Simulation summary

Compound & Symmetry & Case & Theory & Remark & Result & observed \\
\hline
Li2CdPb & Fm-3m & - & r2SCAN & - & mean Bader atomic volume of lithium 3.8 Å³; mean Bader atomic volume of cadmium 30.5 Å³; mean Bader atomic volume of lead 40.5 Å³ & - \\
neodymium tritelluride (NdTe3) & Cmcm & 2D sheet, 1 layer & r2SCAN+D3(BJ) & doubtful & cleavage energy E_cl 0.4 J/m^2 & - \\
ZnFeO(PO4) & Cc & - & HSE06 & - & largest absolute integrated magnetization in any Fe atomic sphere 3.96 μB & - \\
Pt3Cu4 & R3 & - & r2SCAN & - & 400–700 nm absorption cross section per volume of a sphere in water in the small-particle limit 16 μm²/μm³; 700–1350 nm absorption cross section per volume of a sphere in water in the small-particle limit 3.7 μm²/μm³ & - \\
ZrNbMo & Imma & W_{Mo} defect, 8.33% W & optB88-vdW & - & density of states within about 0.4 eV of the Fermi energy 1.045 states/eV per atom & - \\
BaNiRhCu & R3m & - & r2SCAN & - & partial DOS of Ba 5d states at E_F per eV and Ba atom 0.084; partial DOS of Ni 3d states at E_F per eV and Ni atom 0.59; partial DOS of Rh 4d states at E_F per eV and Rh atom 0.65; partial DOS of Cu 3d states at E_F per eV and Cu atom 0.20 & - \\
Rb2GeSe3 & C2/m & - & r2SCAN & - & net spin moment 0.0 Bohr magnetons per atom & - \\
La11Co4Ge6 & C2/m & - & r2SCAN & - & nearest-neighbour Co–Co distance 2.29 Å; nearest-neighbour bond length d(Co–Ge) 2.66 Å; nearest-neighbour bond length d(La–Co) 2.80 Å; nearest-neighbour bond length d(La–Ge) 3.12 Å & - \\
NaLiZn2F8 & C2/m & - & r2SCAN & - & electron band mass 8.70 mₑ & - \\
monoclinic magnesium tungstate & - & -1.5% uniaxial strain along [010] & r2SCAN & - & mean atomic volume 11 A^3/atom & unstrained MgWO4 (P2/c): volume = 10.98 Å³/atom (diffraction) \\
AgPO3 & P21/c & (10-2) surface, ending in O over O and AgO & r2SCAN & - & theoretical surface bandgap E_g 2.46 eV & - \\
TiVTaS6 & P3m1 & - & r2SCAN+D3(BJ) & - & formation energy -1.3 eV atom⁻¹ & - \\
zinc-blende gallium arsenide & - & (N_{As} + B_{Ga}) complex & HSE06 & shallow levels aren't counted & most positive stable net charge 0 e & - \\
BaMg5Au2 & Immm & (100) slab & r2SCAN & - & γ_surf 0.8 J/m^2 & - \\
tetragonal double perovskite Sr2GaSbO6 & - & Mg_{Ga} defect & r2SCAN with HSE06 band edges & further charges may be stable & unpaired-spin count for q = 0 1; unpaired-spin count for q = -1 0.00 & - \\
nitric acid monohydrate ((H3O)NO3) & R3c & - & the Bethe-Salpeter equation for an X-ray absorption spectrum (on r2SCAN's bands) & - & N K-edge XANES first-peak cross section (BSE) 7.31 Mb & - \\
CaAg2SnSe4 & I222 & - & r2SCAN+rVV10 & - & bulk modulus divided by modulus of rigidity 4.26; P-wave velocity V_P 2.84 km/s; transverse wave speed c_T 1.20 km/s; mean sound velocity v_m 1.36 km/s; T_Debye 137 K; κ_min 0.33 W/m-K & - \\
Ba7Hf4Nb2O18N & I4/mmm & - & r2SCAN & - & net spin moment 0.0 Bohr magnetons per atom & - \\
SrO-terminated SrTiO3(001)–Ni(001) interface & - & - & r2SCAN+rVV10 & this method failed a lab check: a work of adhesion's change between two substrates & work of separation 1.13 J/m^2; work of adhesion (limited to the metal's work of cohesion) 1.13 J/m^2; contact angle θ 128 degrees & - \\
zinc-blende Si0.5Ge0.5 & - & (Sb_{Si} + B_{Ge}) complex, an ordered alloy & r2SCAN & - & binding energy (B_{Ge}′ + Sb_{Si}^{•} → (B_{Ge}-Sb_{Si})^{×}, isolated defects minus complex) 0.47 eV & - \\
CsNa2As & Pmmn & - & r2SCAN+rVV10 & - & E_hull 4 meV atom⁻¹; cohesive energy of the solid 2.04 eV atom⁻¹; density ρ 3.18 g/cc & - \\
Mg3NiRu2Sn3 & P-62m & - & r2SCAN & - & optical dielectric constant (real part, 633 nm) 1.2; imaginary part of the dielectric function at 633 nm 14 & - \\
Sr2ScReO6 & P21/c & - & HSE06 & - & theoretical band gap 1.3 eV & - \\
HfTi2Rh & Immm & - & r2SCAN & - & partial DOS of Hf 5d states at E_F per eV and Hf atom 0.50; partial DOS of Ti 3d states at E_F per eV and Ti atom 0.86; partial DOS of Rh 4d states at E_F per eV and Rh atom 0.35 & - \\
Ba3ZrRu2O9 & P63/mmc & Pb substituting for Ru, 1 in 4 & BEEF-vdW & - & density of states within about 0.4 eV of the Fermi energy 0.456 states/eV per atom & - \\
Cs7Fe4F15 & P21/c & - & r2SCAN+U & - & Néel temperature 12 K; mean-field ordering temperature 53 K; θ_CW -27 K; magnon energy bandwidth 8.0 meV; maximum spin wave speed c_max 1.9 km/s & - \\
Ag2Te3 & Immm & - & r2SCAN+rVV10 & - & width of the energy range where the principal components of Re ε differ in sign 2.67 eV; mean interband ε″ (800–2500 nm) 18 & - \\
Hf4SSe7 & P3m1 & - & r2SCAN+D3(BJ) & without LO-TO splitting & ω_max(Γ) 306 1/cm & - \\
Ba5La & Cm & - & r2SCAN & - & partial DOS of Ba 5d states at E_F per eV and Ba atom 0.64; partial DOS of La 5d states at E_F per eV and La atom 1.02; partial DOS of La 4f states at E_F per eV and La atom 0.061 & - \\
Ni9Ge & P4/mmm & - & r2SCAN & - & shear modulus 93 GPa; modulus of elasticity in tension 244 GPa & - \\
Na2CuMgF6 & P21/c & - & r2SCAN+U & - & mean Bader atomic volume of sodium 8.1 Å³; mean Bader atomic volume of copper 8.6 Å³; mean Bader atomic volume of magnesium 4.4 Å³; mean Bader atomic volume of fluorine 14.0 Å³ & - \\
LuCoC2 & Amm2 & - & r2SCAN & - & spectral position of the reflectivity minimum 500 nm; reflectivity at the dip 34 % & - \\